Computed values

Q: What does r2SCAN+D3(BJ) give for a 2D sheet of zirconium monotelluride (ZrTe) (No. 129) (number of layers: 3)?
A: The energy of cleavage is 0.6 J/m².

Q: What does r²SCAN give for GaZrSbO6 (P42nm) (at 600 K)?
A: The phonon thermal conductivity along the a axis is 5.2 W/(m·K), the LTC along the b-axis is 5.2 W/(m·K) and the lattice thermal conductivity κl in the c direction is 5.6 W/(m·K).

Task: estimate the GGA-PBEsol result for SiSn (No. 186) (+2% equibiaxial strain in (0001), other strain components zero).
Answer: lowest optical-branch frequency at the BZ center (negative for an imaginary mode) 28.40 cm^-1

Task: estimate the r2SCAN+rVV10 result for KLi(NH2)2 (No. 62).
Answer: number of 3p electrons per potassium atom in filled states 6.0, centre of gravity of the occupied K 3p states with respect to the top of the valence band -13.16 eV, number of 2p electrons per nitrogen atom in filled states 4.5, centre of gravity of the occupied N 2p states with respect to the top of the valence band -2.62 eV, number of 1s electrons per hydrogen atom in filled states 0.4 and centre of gravity of the occupied H 1s states with respect to the top of the valence band -5.72 eV

Q: What does r²SCAN give for Co4IrPt4 (No. 12)?
A: The volume is 14 A^3/atom.

Q: What does PET-OMat-S (machine-learned potential) give for CuMoO4-III (P-1) (-4.5% biaxial strain in the (010) plane) (remark: not the ground state)?
A: The volume is 11 A^3/atom.
When unstrained CuMoO4 (P-1) is measured, the volume is 11.13 Å³/atom (diffraction).

Q: What does r²SCAN give for SrCuIn2 (No. 63)?
A: The DOS at the Fermi level is 0.37 per eV per atom.

Task: estimate the r2SCAN+rVV10 result for C8H7NO3S (No. 11).
Answer: number of 2p electrons per carbon atom in filled states 2.8, centre of gravity of the occupied C 2p states with respect to the top of the valence band -4.34 eV, number of 1s electrons per hydrogen atom in filled states 0.7, centre of gravity of the occupied H 1s states with respect to the top of the valence band -4.88 eV, number of 2p electrons per oxygen atom in filled states 4.7 and centre of gravity of the occupied O 2p states with respect to the top of the valence band -2.97 eV

Task: estimate the vdW-DF-C09 result for Ge7S2SeTe4 (No. 160) (remark: doubtful: the gap is so narrow that the bands may be inverted).
Answer: effective mass of electrons 0.23 m₀

Q: What does r2SCAN+rVV10 shifted to the HSE06 gap give for C14H13Cl2NO4 (No. 2)?
A: The refractive index (589 nm, 38° from c) is 1.58, the RI at 589 nm (vibration direction 42° from a) is 1.79 and the index of refraction at 589 nm along a principal axis tilted 28° from b is 1.85.

Q: What does r2SCAN+rVV10 give for La3ZnN (No. 167)?
A: The average net Bader charge per La atom is 1.19 e, the average net Bader charge per Zn atom is -1.75 e and the average net Bader charge per N atom is -1.84 e.

Task: estimate the r2SCAN+SOC result for electron carriers in LaZn2PN4 (No. 121).
Answer: maximum power factor divided by relaxation time at 300 K 2.3 ×10¹⁰ W/(m K² s), maximum power factor divided by relaxation time at 600 K 6.2 ×10¹⁰ W/(m K² s) and maximum power factor divided by relaxation time at 900 K 11 ×10¹⁰ W/(m K² s)

Task: estimate the r²SCAN result for YFe2IrB2 (No. 166).
Answer: heat of formation -0.5 eV atom⁻¹

Q: What does r2SCAN+rVV10 give for Fr2CrVS4 (No. 70)?
A: The formation energy relative to the convex hull is 67 meV/atom, the volumetric mass density is 4.56 g cm⁻³ and the E_form (SOC) is -1.222 eV atom⁻¹.

Task: estimate the r²SCAN result for Fe2Ru4GaAl (No. 123).
Answer: number of 3d electrons per iron atom in filled states 6.4, mean energy of the filled iron 3d states measured from the Fermi level -3.63 eV, number of 4d electrons per ruthenium atom in filled states 7.5, mean energy of the filled ruthenium 4d states measured from the Fermi level -2.55 eV, number of 4s electrons per gallium atom in filled states 1.1 and mean energy of the filled gallium 4s states measured from the Fermi level -7.40 eV

Q: What does r²SCAN give for Ca3AgAl3Sn2 (No. 189)?
A: The interband imaginary permittivity ε″ at 3 eV is 14 and the interband imaginary permittivity ε″ at 5 eV is 4.9.